At the hybrid DFT (HSE06) level, the (11-20) surface of CuInS2 (copper indium disulfide) [R3m] (t_film = 5.8 Å) shows a computed Eg of 1.16 eV. In the lab, bulk CuInS2 (phase not stated) shows a band gap of 1.45 eV (photocathode material).
According to r2SCAN+D3(BJ), C2N4O4S3 [C2/c] has a computed Eg of 1.93 eV.
At the hybrid DFT (HSE06) level, gamma-TeO2 [P212121] shows a computed Eg of 4.24 eV. Experiment gives TeO2 (amorphous) an optical gap of 3.79 eV (UV optical absorption).
At the G₀W₀@r2SCAN level, α-InCl [P213] (on the r2SCAN+rVV10 structure) shows a computed Eg of 3.25 eV.
At the hybrid DFT (HSE06) level, Ba6TeSe4 [Cmcm] shows a computed Eg of 0.00 eV.
According to hybrid DFT (HSE06), the (100) surface of Sn5SSe4 [I4/mmm] (8.4 Å film) has a computed Eg of 1.19 eV.
At the hybrid DFT (HSE06) level, KCoO2 [P4/nmm] (-1% biaxial strain in the (001) plane) (remark: not the ground state) shows a computed Eg of 2.82 eV.
At the AM05 level, Mg2Hg3ZnS6 [P3m1] (under 1 GPa pressure) shows a computed Eg of 0.76 eV.
According to hybrid DFT (HSE06), BaZn(BO3)F [P-6] has a computed Eg of 5.47 eV. When BaZn(BO3)F (P-6) is measured, the optical gap is 5.56 eV (UV cut-off).
According to HISS+SOC, TiZnBi [I4/mmm] has a computed Eg of 0.00 eV.
According to DFT (r2SCAN), FeCoRuGa [F-43m] has a computed Eg of 0.00 eV.
At the MGGAC level, Cr2C (dichromium carbide) [Fddd] shows a computed Eg of 0.00 eV.
According to vdW-DF3-opt2, Ge4RuP4 [P1] (-1.5% biaxial strain in the (001) plane) has a computed Eg of 1.03 eV.
According to DFT (r2SCAN), SrZrP2 [R-3m] has a computed Eg of 0.00 eV.
According to DFT (r2SCAN), HfPt5Ge [P4/mmm] has a computed Eg of 0.00 eV.
According to r2SCANh, RhTa7Nb7TcO40 [Cm] has a computed Eg of 2.12 eV.
At the r2SCAN+rVV10 level, KBrCl6 [C2/m] shows a computed Eg of 2.17 eV.
According to r2SCAN+rVV10, Ba4CuInS6 [P2_1/c] has a computed Eg of 1.66 eV.
At the hybrid DFT (HSE06) level, MnFe4Co3 [Pmm2] (remark: doubtful: it relaxed to a cell whose proportions differ from the given one's by over 8%) shows a computed Eg of 0.00 eV.
At the HSEsol level, Mg12Cd4Te15S [R3m] shows a computed Eg of 2.61 eV.
At the hybrid DFT (HSE06) level, alpha-Mg2V2O7 [P21/c] shows a computed Eg of 4.78 eV.
At the hybrid DFT (HSE06) level, Sr4Al6O12S [I-43m] shows a computed Eg of 4.45 eV.
According to hybrid DFT (HSE06), C5H6N2S [C2/c] has a computed Eg of 3.55 eV.
According to WC, Ag2ZnSnS3Te [Cm] (shear strain of +4.5% between the [100] and [010] directions) has a computed Eg of 0.00 eV.